Calculated properties

MACE-MPA-0 (machine-learned potential) gives B2PSb (R3m) a mean atomic volume of 15.1 Å^3/atom.
SevenNet-l3i5 (machine-learned potential) gives chalcopyrite ZnGeAs₂ a mean atomic volume of 23.6 Å^3/atom. Experimentally, ZnGeAs2 (I-42d) has a volume of 22.40 Å³/atom (diffraction).
AM05 predicts that Ag (pressurized to 4.5 GPa) has a mean atomic volume of 16.1 Å^3/atom. When Ag (Fm-3m) at ambient pressure is measured, the volume is 17.06 Å³/atom (diffraction).
r2SCAN+U+rVV10 gives langbeinite-type K₂Mn₂(SO₄)₃ a mean atomic volume of 13.4 Å^3/atom. As measured, it has a volume of 13.59 Å³/atom (diffraction).
r2SCAN+rVV10 predicts that rock-salt SnAs (Fm-3m) has a mean atomic volume of 23.4 Å^3/atom.
PBEsol predicts that Ba2ClF3 (Pn-3m) has a mean atomic volume of 23.0 Å^3/atom.
PBEsol predicts that ScAlGe (Cmcm, No. 63) has a mean atomic volume of 17.6 Å^3/atom.
PBEsol+D3 gives InAl₂P₂As (I4̄m2, No. 119) (-3% (001) biaxial strain) a mean atomic volume of 22.2 Å^3/atom.